Computed values

r2SCAN+rVV10 with HSE06 band edges run on tetragonal TiAl3(112)/monoclinic Ta2O5(100) interface (remark: this method failed a lab check: a barrier's change between two metals on one substrate) finished: n-type SBH = 0.34 eV, p-type SBH = 4.34 eV
r²SCAN run on CoFeRh4S8 in F-43m, No. 216, neutral point defect Va_{Fe}, at the Fe-rich extreme finished: ΔEf = 1.3 eV
PET-OMat-S (machine-learned potential) run on Mg4TeSe3 in Pm-3m, +1% biaxial strain in the (111) plane finished: lowest Γ-point phonon frequency excluding acoustic modes (imaginary reported as negative) = 49.40 cm⁻¹
an optimally tuned hybrid (PBE-based, with a spin-orbit correction) run on NaLu2CuSe4 in P2/m, No. 10 finished: calculated optimally tuned hybrid-functional separation between the lowest direct gap and the fundamental gap = 0.27 eV
r2SCAN+rVV10 run on La4GeSb2Te in P2/m finished: principal component of the electric field gradient at the germanium site = -1.13 ×10²¹ V/m², quadrupole asymmetry parameter for germanium = 0.02, size of the Ge NMR quadrupolar coupling CQ = 5.38 MHz, highest Ge NQR frequency = 0.896 MHz, principal component of the electric field gradient at the tellurium site = -2.96 ×10²¹ V/m², quadrupole asymmetry parameter for tellurium = 0.52
r2SCAN+U run on Li3SnV4O12 in P1, No. 1 finished: magnetic moment = 0.1 μB per atom
r2SCAN and r2SCAN+rVV10 run on NbN2F5 in Imm2, No. 44 finished: n (E ∥ a) = 1.477, refractive index for light polarized along the b axis = 1.431, refractive index for polarisation parallel to the c-axis = 1.418
HSE run on Pt2ZnGa2 in P-3m1, No. 164 finished: density of electronic states g(E) within roughly 0.4 eV on either side of the Fermi level = 0.255 states/eV per atom, shear modulus (VRH average) = 51.96 GPa, Hill Young's modulus EH = 139.7 GPa, elastic constant C11 = 207.8 GPa, elastic constant C12 = 101.3 GPa, elastic constant C13 = 118.1 GPa
r2SCAN+U run on Ca4Ti4O11 in P1, No. 1 finished: shear modulus = 81.8 GPa, E = 209 GPa, Poisson ratio = 0.28, ρ_calc = 3.87 g/cc, K = 154 GPa, universal anisotropy = 0.19
r2SCAN+rVV10 run on amorphous InZnGaOx (In:Zn:Ga = 59:27:14) (remark: a learned potential made the glass) finished: density d = 6.42 g/cc
an estimate of Ce³⁺'s light (PBEsol ΔSCF and a learned potential's force constants, scaled to measurement) run on lanthanum yttrium sulfide in Ibca, No. 73 finished: predicted energy of the 5d–4f luminescence of Ce³⁺ = 2.65 eV
HSE run on Rb2LiRhBr6 in P-3m1, No. 164, +2% [11-20] uniaxial strain finished: calculated energy band gap = 2.8 eV
HSE run on Mg2AsN3 in Cmc21 finished: cell parameter a = 9.924 Å, unit cell dimension b = 5.738 Å, lattice parameter c = 5.027 Å, ρ_calc = 3.841 g/cc, nearest-neighbor distance averaged over all atoms = 1.872 Å
r²SCAN run on SrPd2GaSi in P4/nmm, No. 129 finished: cell parameter a = 4.356 Å, lattice parameter c = 10.10 Å
r2SCAN+rVV10 run on Tl4Ce3MnSe8 in R-3m finished: calculated energy band gap = 0.0 eV
r2SCAN with HSE06 band edges run on Fe3Ge/AlGaN2(0001) interface (remark: this method failed its lab check) finished: n-type SBH = 1.94 eV, p-type SBH = 2.24 eV